Computed values

| crystal | symmetry | functional | r²SCAN energy gap with spin-orbit interaction [eV] | observed |
|---|---|---|---|---|
| SrS2 (strontium disulfide) | I4/mcm | r2SCAN+SOC | 1.67 | SrS2 (C2/c): band gap 2.47 eV (nanostructure, diffuse reflectance) |
| As5InSn4 | R3m | r2SCAN+SOC | 0.38 | - |